Fe11Ti4O20 (space group C2/c); r2SCAN+U; maximum local magnetic moment: 3.95 μ_B; saturation magnetization: 1.08 T; E(lowest non-FM order) − E(FM): -46 meV per magnetic atom
tetragonal Fe₈AsS₇ (space group P4mm); r2SCAN meta-GGA; maximum local magnetic moment: 2.94 μ_B; saturation magnetization: 0.00 T; absolute spin polarisation at the Fermi level: 0.00 %
orthorhombic Ba₅Sb₂Te (space group Pnma); r2SCAN+rVV10; maximum local magnetic moment: 0.15 μ_B; saturation magnetization: 0.00 T; E(lowest non-FM order) − E(FM): -4.2 meV per magnetic atom
triclinic Zn₃AlCrN₄ (space group P1); r2SCAN meta-GGA (remark: the magnetic order is undecided); maximum local magnetic moment: 1.75 μ_B; saturation magnetization: 0.14 T; absolute spin polarisation at the Fermi level: 15 %; E(lowest non-FM order) − E(FM): 0.0 meV per magnetic atom
hexagonal NiTi₄N₃ (space group P6₃/mmc); r2SCAN meta-GGA (remark: the magnetic order is undecided); maximum local magnetic moment: 0.16 μ_B; saturation magnetization: 0.03 T; absolute spin polarisation at the Fermi level: 15 %; E(lowest non-FM order) − E(FM): -0.4 meV per magnetic atom
Mg2Co3O8 (space group C2/m); r2SCAN meta-GGA (remark: the magnetic order is undecided); maximum local magnetic moment: 0.74 μ_B; saturation magnetization: 0.28 T; E(lowest non-FM order) − E(FM): 0.0 meV per magnetic atom
tetragonal CaAgF₄ (space group I4/mcm); r2SCAN meta-GGA; maximum local magnetic moment: 0.58 μ_B; saturation magnetization: 0.00 T; E(lowest non-FM order) − E(FM): -4 meV per magnetic atom
orthorhombic Co₂AlO₄ (space group Imma); r2SCAN meta-GGA; maximum local magnetic moment: 2.39 μ_B; saturation magnetization: 0.00 T; E(lowest non-FM order) − E(FM): -19 meV per magnetic atom
monoclinic Na₂MnO₃ (space group C2/m); r2SCAN+U; maximum local magnetic moment: 2.68 μ_B; saturation magnetization: 0.00 T; E(lowest non-FM order) − E(FM): -10 meV per magnetic atom
orthorhombic LiFe₂O₃ (space group Pnna); r2SCAN+U; maximum local magnetic moment: 3.71 μ_B; saturation magnetization: 0.00 T; E(lowest non-FM order) − E(FM): -172 meV per magnetic atom
monoclinic TiIr₂O₆ (space group C2/m); r2SCAN meta-GGA; maximum local magnetic moment: 0.39 μ_B; saturation magnetization: 0.00 T; absolute spin polarisation at the Fermi level: 0.00 %; E(lowest non-FM order) − E(FM): -8 meV per magnetic atom
Mn2Os3C (space group P-6m2); r2SCAN meta-GGA; maximum local magnetic moment: 2.32 μ_B; saturation magnetization: 0.00 T; absolute spin polarisation at the Fermi level: 0.00 %; E(lowest non-FM order) − E(FM): -135 meV per magnetic atom
rhombohedral CuZn₂MnInO₅ (space group R3m); r2SCAN+U; maximum local magnetic moment: 3.96 μ_B; saturation magnetization: 0.00 T; E(lowest non-FM order) − E(FM): -117 meV per magnetic atom
triclinic Mg₄VN₄ (space group P-1); r2SCAN+rVV10; maximum local magnetic moment: 0.25 μ_B; saturation magnetization: 0.00 T; E(lowest non-FM order) − E(FM): -16 meV per magnetic atom
tetragonal HoTiSi (space group P4/nmm); r2SCAN meta-GGA (remark: 4f moments left out); maximum local magnetic moment: 0.68 μ_B; saturation magnetization: 0.09 T; absolute spin polarisation at the Fermi level: 29 %; E(lowest non-FM order) − E(FM): 7 meV per magnetic atom [experiment: ordered moment = 9.4 μB (for Ho, give or take 0.3, at 2 K, by neutron diffraction, on a powder)]
triclinic AgCrVO₄ (space group P-1); r2SCAN+U (remark: the magnetic order is undecided); maximum local magnetic moment: 2.42 μ_B; saturation magnetization: 0.50 T; E(lowest non-FM order) − E(FM): 0.0 meV per magnetic atom